DFT results

We ran DFT (r2SCAN) on rhombohedral BaCa2Au9 intermetallic [R-3m, #166] and found that its energy above the ground-state hull is 39 meV per atom, its cohesive energy Ec is 3.68 eV atom⁻¹, its electronic DOS g(EF) is 0.36 per eV per atom, its bare Sommerfeld coefficient is 10.1 mJ/(mol K²), its crystallographic density Dx is 12.71 g/cc and its E_form (SOC) is -0.604 eV atom⁻¹.
When trigonal Sc3Ni2Cu intermetallic [P-3m1, #164] is calculated with DFT (r2SCAN), the energy above the ground-state hull is 3 meV per atom, the cohesive energy Ec is 4.61 eV atom⁻¹, the electronic DOS g(EF) is 0.70 per eV per atom, the bare Sommerfeld coefficient is 9.84 mJ/(mol K²) and the crystallographic density Dx is 5.46 g/cc.
We ran DFT (r2SCAN) on HfFe3B2 [P6/mmm] and found that its energy above the ground-state hull is 218 meV per atom, its cohesive energy Ec is 5.77 eV atom⁻¹, its electronic DOS g(EF) is 0.46 per eV per atom, its bare Sommerfeld coefficient is 6.48 mJ/(mol K²), its crystallographic density Dx is 9.66 g/cc and its E_form (SOC) is -0.318 eV atom⁻¹.
We ran PBEsol+DMFT on tetragonal Ti5Mo3 intermetallic [P4/mmm, #123] and found that its γ is 35.696 mJ/(mol K²).
We ran PBEsol+DMFT on orthorhombic Cu2NiSe4Si [Pmn2_1, #31] and found that its γ is 25.944 mJ/(mol K²).
We ran DFT (r2SCAN) on tetragonal Ni15Cu4Ga intermetallic [P4/mmm, #123] and found that its energy above the ground-state hull is 47 meV per atom, its cohesive energy Ec is 4.42 eV atom⁻¹, its electronic DOS g(EF) is 0.76 per eV per atom, its bare Sommerfeld coefficient is 35.8 mJ/(mol K²) and its crystallographic density Dx is 9.28 g/cc.
When rock-salt SnTe is calculated with DFT (PBEsol), the average linear CTE at 300 K is 18.29 10⁻⁶/K, the Gruneisen gamma at 300 K is 2.077, the isobaric heat capacity Cp at T = 300 K is 50.88 J/(mol K) and the S_298.15 is 99.76 J/(mol K). When it is measured, the linear thermal expansion coefficient is 21 10⁻⁶/K (cubic, 270 K), the heat capacity is 51.5 J/(mol K) (298.15 K) and the standard entropy is 101.3 J/(mol K) (298 K).
When cubic copper zirconium telluride CuZr2Te4 [Fd-3m, #227] is calculated with r2SCAN+rVV10, the energy above the ground-state hull is 71 meV per atom, the cohesive energy Ec is 4.57 eV atom⁻¹, the electronic DOS g(EF) is 0.54 per eV per atom, the bare Sommerfeld coefficient is 8.96 mJ/(mol K²), the crystallographic density Dx is 6.35 g/cc and the E_form (SOC) is -0.827 eV atom⁻¹.
When LaMgSn [P63/mmc] is calculated with DFT (r2SCAN), the energy above the ground-state hull is 19 meV per atom, the cohesive energy Ec is 3.65 eV atom⁻¹, the electronic DOS g(EF) is 0.22 per eV per atom, the bare Sommerfeld coefficient is 1.56 mJ/(mol K²), the crystallographic density Dx is 5.43 g/cc and the E_form (SOC) is -0.690 eV atom⁻¹.
We ran r2SCAN, quasi-harmonic to first order, at constant pressure, with the electrons' part, if any on FeSi-type OsSi [P2_13, #198] and found that its heat capacity at constant pressure at 300 K (r2SCAN) is 43.2 J/(mol K).
We ran DFT (r2SCAN) on orthorhombic Mg6Pd2In intermetallic [Immm, #71] and found that its energy above the ground-state hull is 21 meV per atom, its cohesive energy Ec is 2.70 eV atom⁻¹, its electronic DOS g(EF) is 0.32 per eV per atom, its bare Sommerfeld coefficient is 6.84 mJ/(mol K²) and its crystallographic density Dx is 4.31 g/cc.
When orthorhombic N2O3Zr3 [Cmc2_1, #36] is calculated with DFT (r2SCAN), the lattice vibrational entropy at 50 K is 6.4 J/(mol K), the lattice vibrational entropy at 100 K is 31.2 J/(mol K), the lattice vibrational entropy at 200 K is 92.0 J/(mol K), the lattice vibrational entropy at 298 K is 145.6 J/(mol K), the lattice vibrational entropy at 600 K is 264.8 J/(mol K) and the lattice vibrational entropy at 1000 K is 361.6 J/(mol K).